{"formula": "aragonite calcium carbonate", "case": "N(O) center, 8d site (0.09, 0.03, 0.82)", "xc": "r2SCAN with HSE06 band edges", "remark": "further charges may be stable", "spectral width of the emission at T = 300 K (e⁻ capture, initial q = 0) [eV]": 0.86}
{"formula": "Bi4Zn3Ca2", "sg": "Cmce", "xc": "r2SCAN+rVV10", "main component Vzz of the EFG tensor at Ca [×10²¹ V/m²]": 0.79, "asymmetry parameter η of the Ca EFG tensor": 0.51, "abs(CQ) for Ca [MHz]": 0.775, "highest nuclear quadrupole resonance frequency of calcium [MHz]": 0.162}
{"formula": "GaKRb2Sb2", "sg": "Ibam", "xc": "r2SCAN+rVV10 shifted to the HSE06 gap", "refractive index extrapolated to infinite wavelength": 2.77, "electronic dielectric constant": 7.65, "index of refraction at 589 nm": 3.23, "birefringence in the long-wavelength limit": 0.182, "birefringence (λ = 589 nm)": 0.494, "absorption threshold for vertical transitions at α = 1 μm⁻¹ [eV]": 1.46}
{"formula": "Y6O", "sg": "P-31m", "xc": "DFT (PBEsol)", "cell volume per atom [Å3/atom]": 26.4}
{"formula": "AsS2", "sg": "P-1", "case": "(010) surface, ending in S over S and As, from the bulk band edges", "xc": "r2SCAN+rVV10", "surface ionization potential (IP) [eV]": 5.76}
{"formula": "GaRuMnV", "sg": "F-43m", "xc": "DFT (r2SCAN)", "small-sphere absorption in water over the 400–700 nm range [μm²/μm³]": 9.9, "small-sphere absorption in water over the 700–1350 nm range [μm²/μm³]": 3.7}
{"formula": "Ir5Nb2Ti", "sg": "Pbam", "xc": "DFT (r2SCAN)", "formation energy per atom [eV/atom]": -0.68}
{"formula": "V2NiAu", "sg": "P4/mmm", "xc": "DFT (r2SCAN)", "remark": "With all its spins parallel, the crystal lies 69 meV per spin above this order in r2SCAN, which is far less than in the model. So its spins don't follow the model, and none of these values can be relied on", "AFM–PM transition temperature TN [K]": 553, "TMF [K]": 779, "Weiss temperature θW [K]": -1070, "magnon bandwidth [meV]": 257, "maximum magnon velocity v_max [km/s]": 78}
{"formula": "Ga4IrRu2", "sg": "I4/mmm", "xc": "DFT (r2SCAN)", "Im ε_inter at ħω = 3 eV": 11, "Im ε_inter at ħω = 5 eV": 6.2}
{"formula": "Ca2TeS", "sg": "R-3m", "case": "neutral S vacancy, S-rich", "xc": "r2SCAN+rVV10", "energy of formation [eV]": 5.40}
{"formula": "PtKO6I", "sg": "P312", "xc": "DFT (PBEsol)", "Voigt–Reuss–Hill shear modulus [GPa]": 27.19, "isotropic Young's modulus in the Voigt–Reuss–Hill (VRH) scheme [GPa]": 70.47, "stiffness matrix element C11 [GPa]": 172.4, "stiffness matrix element C12 [GPa]": 88.21, "stiffness matrix element C13 [GPa]": 21.45, "stiffness matrix element C33 [GPa]": 47.39}
{"formula": "FeY", "sg": "R-3m", "xc": "r2SCAN+rVV10", "density of states at the Fermi level [per eV per atom]": 0.86}
{"formula": "In7P4As3", "sg": "R3m", "case": "Ga substituting for In (site 1 of 7), 1 in 21", "xc": "WC", "calculated E_gap (HOMO-LUMO) [eV]": 0.084}
{"formula": "SnAl2Te", "sg": "I-42d", "case": "T/K = 300", "xc": "r2SCAN+rVV10", "median free path ℓ of the phonons that carry heat [nm]": 250, "median speed of heat-carrying phonons [km/s]": 2.3, "median phonon scattering time for heat-carrying modes [ps]": 100}
{"formula": "C32H22CuN8O4S4", "sg": "P1", "xc": "r2SCAN+rVV10", "main component Vzz of the EFG tensor at Cu [×10²¹ V/m²]": 3.86, "asymmetry parameter η of the Cu EFG tensor": 0.40, "abs(CQ) for Cu [MHz]": 20.5, "highest nuclear quadrupole resonance frequency of copper [MHz]": 10.5}
{"formula": "Hg3AsS4Cl", "sg": "P6_3mc", "xc": "hybrid DFT (HSE06)", "formation energy per atom [eV/atom]": -0.32}
{"formula": "BiFePtO6", "sg": "P-31c", "xc": "r2SCAN+U", "volume scaling exponent of the magnetic moment": -0.05, "hydrostatic bulk modulus [GPa]": 137}
{"formula": "Cu2V", "sg": "Cmcm", "xc": "rev-vdW-DF2", "remark": "doubtful: it includes the strain energy of another functional's geometry", "formation energy per atom [eV/atom]": 0.17}
{"formula": "Zn4AuMg5", "sg": "P4/mmm", "xc": "DFT (r2SCAN)", "real part ε1 of the complex permittivity for 633 nm light": -31, "imaginary relative permittivity (2nk) at 633 nm": 10}
{"formula": "VTlRb2Cl6", "sg": "P2_1/m", "xc": "r2SCAN+U+rVV10", "largest sphere-integrated spin magnetisation [μ_B]": 1.75}
{"formula": "RuNi3Si2", "sg": "Pmc2_1", "xc": "DFT (r2SCAN)", "plasma energy ħω_p [eV]": 1.71, "square root of the mean-square Fermi velocity [×10⁵ m/s]": 1.92, "figure of merit ρ0λ [×10⁻¹⁶ Ω m²]": 35.2, "min. plasma freq. [eV]": 1.66, "ħω_p (max) [eV]": 1.80, "product of resistivity and electron mean free path along the most favourable axis [×10⁻¹⁶ Ω m²]": 32.4}
{"formula": "Cl", "sg": "Cmce", "xc": "HSE06+D3", "remark": "doubtful: two programs disagree under rev-vdW-DF2", "cell parameter a [Å]": 6.729, "observed": "a = 6.18, b = 4.417, c = 8.171 Å (55 K, diffraction, on the paper's own axes)"}
{"formula": "PbB2GeO6", "sg": "R-3", "xc": "DFT (PBEsol)", "cell volume per atom [Å3/atom]": 11.0}
{"formula": "PtLa2BaTe5", "sg": "P4/mbm", "xc": "r2SCAN+rVV10", "E_above_hull [meV/atom]": 110, "cohesive energy Ec [eV/atom]": 4.76, "volumetric mass density [g/cm³]": 6.93, "heat of formation with spin-orbit effects included [eV/atom]": -1.480}